Calculated properties

BEEF-vdW run on ZrS2 (P6_3mc, no. 186) finished: lowest optical phonon at the zone centre (negative if imaginary) = 14.52 cm⁻¹
r2SCAN+rVV10 run on BaLaCuS3 (Cmcm) finished: bulk modulus = 54 GPa
r2SCAN run on Sr2Rh2Cu (Immm, no. 71) finished: log moment slope with log volume = 2.24, hydrostatic bulk modulus = 67.8 GPa
r2SCAN+rVV10 with HSE06 band edges run on GaSe(0001) (P6_3/mmc)/TlAgTe(001) interface finished: valence offset (film less substrate) = -0.906 eV, conduction offset (film less substrate) = 0.00878 eV
r2SCAN+rVV10 run on BiS2 (C2/m, no. 12) finished: shear modulus = 20.6 GPa, Young's modulus = 52.4 GPa, Poisson ratio = 0.27, density = 6.29 g/cm³, hydrostatic bulk modulus = 33.0 GPa, universal anisotropy index = 2.4; vs lab value: bulk modulus = 35.5 GPa (monoclinic high-pressure phase, powder XRD in diamond anvil cell)
r2SCAN with spin–orbit coupling run on LiInS2 (Pna2_1, no. 33), n-type carriers finished: highest power factor over relaxation time (300 K) = 2.3 ×10¹⁰ W/(m K² s), highest power factor over relaxation time (600 K) = 6.2 ×10¹⁰ W/(m K² s), highest power factor over relaxation time (900 K) = 11 ×10¹⁰ W/(m K² s)
r2SCAN run on Ca2YSbO6 (R3, no. 146) (remark: signs depend on the cell's orientation) finished: electrons' part of the Pockels coefficient (r33) = 0.51 pm/V, electrons' part of the Pockels coefficient (r22) = -0.36 pm/V, electrons' part of the Pockels coefficient (r41) = 0.00 pm/V, electrons' part of the Pockels coefficient (r11) = 0.00 pm/V, electrons' part of the Pockels coefficient (r51) = -0.07 pm/V, electrons' part of the Pockels coefficient (r13) = -0.07 pm/V
r2SCAN run on SrLa2Pd4As4 (Pmmm, no. 47) finished: plasma frequency = 2.25 eV, rms Fermi velocity = 3.98 ×10⁵ m/s, resistivity times mean free path = 44.4 ×10⁻¹⁶ Ω m², lowest plasma frequency = 2.06 eV, highest plasma frequency = 2.36 eV, resistivity times mean free path along best axis = 35.0 ×10⁻¹⁶ Ω m²
r2SCAN with spin–orbit coupling run on CuGe2P3 (Cc) (remark: The undoped crystal's own electrons and holes change the coefficient by 10 μV/K or more up to 10¹⁸ per cm³ at 300 K, up to 10¹⁹ at 600 K and up to 10²⁰ at 900 K, and the second set's often at heavier doping and lower temperature too. Those values, of which some even have their sign reversed, hang on the gap, and on giving electrons and holes the same relaxation time. r2SCAN usually makes a gap too narrow. HSE06 gives these bands a gap of 0.64 eV) finished: undoped conductivity over relaxation time (300 K) = 0.046 ×10¹⁸ per Ω m s, undoped conductivity over relaxation time (600 K) = 0.77 ×10¹⁸ per Ω m s, undoped conductivity over relaxation time (900 K) = 2.6 ×10¹⁸ per Ω m s
r2SCAN+U run on MnSO4 (F-43m, no. 216) finished: formation energy = -1.74 eV per atom; vs lab value: MnSO4 (orthorhombic, Cmcm): formation enthalpy = -1065.2 kJ/mol
HSE06 run on (110)-oriented ScHfCuGa surface (F-43m, no. 216), 6.9 Å thin film finished: calculated band gap = 0.00 eV
PBEsol run on Sr2SnPbO6 (C2/m) finished: volume = 14.1 Å³ per atom